First-principles data

crystal, symmetry, experimental value, method, V/N [Å3/atom]
Ta2Se5, "Pmmn, No. 59", -, r2SCAN+rVV10, 23.9
K2Ta2O3F6, "Pnma, No. 62", volume = 15.89 Å³/atom (diffraction), r²SCAN, 15.8